DFT results

[r2SCAN+rVV10] Mn₂PtS₆ (C2/m): single-axis rms displacement u_rms (Mn, 298 K) = 0.085 angstrom, single-axis rms displacement u_rms (Pt, 298 K) = 0.075 angstrom, single-axis rms displacement u_rms (S, 298 K) = 0.088 angstrom
[r2SCAN] Li₄CaAs₂ (R-3m): bulk elastic modulus = 42 GPa
[r2SCAN+U+rVV10] CsCuBr₃ (C222₁): Cs 5p orbital occupancy per atom = 6.0, centre of gravity of the occupied Cs 5p states with respect to the top of the valence band = -6.71 eV, Cu 3d orbital occupancy per atom = 9.5, centre of gravity of the occupied Cu 3d states with respect to the top of the valence band = -3.23 eV, Br 4p orbital occupancy per atom = 5.5, centre of gravity of the occupied Br 4p states with respect to the top of the valence band = -1.65 eV
[r2SCAN] Y₅CuAg₄ (P4/mmm): Y 4d PDOS at EF (states/eV/Y atom) = 0.75, Cu 3d PDOS at EF (states/eV/Cu atom) = 0.098, Ag 4d PDOS at EF (states/eV/Ag atom) = 0.053
[r2SCAN+rVV10] C₈H₇FO₂ (P2₁/c): distance to the convex hull = 219 meV atom⁻¹, E_coh per atom = 5.07 eV per atom, ρ_calc = 1.54 g/cm3
[r2SCAN] Mg₂RhSi₂ (P4/mbm): maximum ρλ over the transport axes = 31.8 ×10⁻¹⁶ Ω m²
[r2SCAN with spin–orbit coupling] C₄H₅LiO₂ (C2/c), holes: maximum PF/τ at 300 K = 6.3 ×10¹⁰ W/(m K² s)
[r2SCAN+U] NiPuF₆ (R-3): fully spin-polarised energy range at the top of the valence band = 0.61 eV, energy separation between the spin-up and spin-down conduction band minima = 0.93 eV
[SOGGA11] NaICl2 (P63/mmc) (remark: without LO-TO splitting): top zone-centre optical mode = 294 cm^-1
[r2SCAN] Ca₂Rh₃GaSi₄ (P-4m2): electric field gradient Vzz at Ca = 1.64 ×10²¹ V/m², EFG asymmetry (Ca) = 0.26, modulus of the calcium nuclear quadrupole coupling e²Qq/h = 1.62 MHz, highest zero-field quadrupole resonance frequency of the Ca nuclei = 0.344 MHz, electric field gradient Vzz at Ga = -2.72 ×10²¹ V/m², EFG asymmetry (Ga) = 0.00
[r2SCAN] YPt₃Ga₃ (R-3): Ga 4p orbital occupancy per atom = 2.1, Ga 4p-band center vs. EF (occupied states) = -4.13 eV
[SevenNet-0+D3(BJ) (machine-learned potential)] Ga₂Te₂S₃ (C2/m) (remark: doubtful: the cell and its end members may not have kept one structure): formation energy referenced to the C2/m phases of Ga₂Te₅ and Ga₂S₅ = -26.29 meV atom⁻¹
[r2SCAN+U] TiNbO₄ (Cmmm): magnetization = 0.17 T, spin polarization at the Fermi level = 77 %
[r2SCAN] In₂Al₂PSb₃ (R3m), -1% isotropic strain within the (0001) plane: electronic density of states near the Fermi level (within about 0.2 eV) = 0.032 states/eV per atom, strain energy Es = 2.044 meV atom⁻¹, average of the two in-plane principal stresses (tension taken as positive) = -1.121 GPa
[BEEF-vdW, with its ensemble's spread] Cr7C3 (Pnma): formation energy from the elements = -0.1 eV per atom; vs experimental value: formation enthalpy = -149.2 kJ/mol (298 K, adiabatic oxygen combustion calorimetry)
[r2SCAN] Ta₄N₅ (I4/m), temperature: 300 K (remark: metallic, and in good metals electrons carry most of the heat; the lattice part leaves out scattering by electrons, so may be too high): κel at 300 K from the Wiedemann–Franz relation = 9.4 W/m-K, lattice thermal conductivity (kL) = 17 W/m-K, isotopically pure lattice thermal conductivity = 17 W/m-K, lattice thermal conductivity of a polycrystal with 100 nm grains = 9.5 W/m-K, lattice thermal diffusivity (D_lat) = 6.3 mm²/s, ρc_v = 2.77 MJ/(m³ K), heat-capacity-weighted anharmonic linewidth-to-frequency ratio in percent = 0.93
[r2SCAN] rutile MgF₂ (P4₂/mnm): Frohlich constant for electrons = 3.28, Eb (electron polaron) = 238 meV, polaron effective mass m*p (electron) = 1.1 m0, Fröhlich polaron coupling constant for holes = 7.92, mean energy of the longitudinal polar phonons = 69 meV
[r2SCAN and HSE06] monoclinic Ba₂CuSi₂O₇: strongest IR peak position = 906 cm^-1, IIR of the strongest band = 1824 km/mol, sum of IR intensities = 7831 km/mol, highest polar LO phonon frequency = 1048 cm^-1
[r2SCAN with HSE06 band edges] ZnP4 (P41212), Se on P's site, site 8b at 0.01 0.9 0.13 (remark: further charges may be stable): photoluminescence linewidth at 300 K for recombination of a valence-band hole with the defect in charge state -1 = 0.35 eV
[r2SCAN and r2SCAN+rVV10] AlTe (P63/mmc): highest polar LO phonon frequency = 293 cm^-1
[r2SCAN+rVV10] Cmc21 MoP2(021) on C2/c ZnSiO3(110) (remark: this method failed a lab check: work of separation): work of interfacial separation = 1.20 J/m2
[r2SCAN] Mn₄GaTl (Cmmm): ρ_calc = 10.49 g/cm3, mean nearest-neighbour distance = 2.445 angstrom, unit cell dimension a = 3.871 angstrom, lattice parameter c = 3.868 angstrom, ⟨d⟩ from the Tl site to its 14 NNs = 2.830 angstrom
[HSE06] In₂CuAu₃Sn₃ (P3m1), (11-20) surface plane, 9.2 Å thin film (remark: doubtful): electronic density of states near the Fermi level (within about 0.2 eV) = 0.277 states/eV per atom
[r2SCAN+rVV10] CsCdH (Cmcm): R at λ = 450 nm = 20 %, R at λ = 550 nm = 34 %, R at λ = 633 nm = 37 %, R at λ = 650 nm = 37 %
[r2SCAN] Hf₂TiNi₂ (Immm): density of states at the Fermi level = 0.97 per eV per atom
[HSE06] Sn2GeOsS4 (P1): theoretical E_gap = 1.9 eV
[r2SCAN] Nd₅Mg₄₁ (I4/m): density of states at the Fermi level = 0.32 per eV per atom
[r2SCAN] Sc₆As₃PS₂ (C2/m): electric field gradient Vzz at P = -0.33 ×10²¹ V/m², EFG asymmetry (P) = 0.80, electric field gradient Vzz at S = -0.71 ×10²¹ V/m², EFG asymmetry (S) = 0.45, modulus of the sulfur nuclear quadrupole coupling e²Qq/h = 1.19 MHz, highest zero-field quadrupole resonance frequency of the S nuclei = 0.613 MHz
[r2SCAN] BaTiS3 (Cmc21): electric field gradient Vzz at Ba = 5.13 ×10²¹ V/m², EFG asymmetry (Ba) = 0.18, modulus of the barium nuclear quadrupole coupling e²Qq/h = 29.2 MHz, highest zero-field quadrupole resonance frequency of the Ba nuclei = 14.7 MHz, electric field gradient Vzz at Ti = -2.55 ×10²¹ V/m², EFG asymmetry (Ti) = 0.79
[r2SCAN+rVV10] AuTlBr₄ (C2/m), biaxially strained by -2.25% in the (010) plane, cell otherwise fixed (remark: without LO-TO splitting): top zone-centre optical mode = 245 cm^-1
[r2SCAN+U shifted to the HSE06 gap] Sr₂FeSbO₆ (Fm-3m): threshold energy for direct absorption of 10 per micrometer = 4.17 eV, direct absorption coefficient at 589 nm = 0.00 per μm, theoretical maximum power conversion efficiency of a 0.5 μm thick solar cell from direct absorption = 0.2 %
[r2SCAN+U] TlFe3(SO4)2(OH)6 (R-3m) (remark: without LO-TO splitting): top zone-centre optical mode = 3624 cm^-1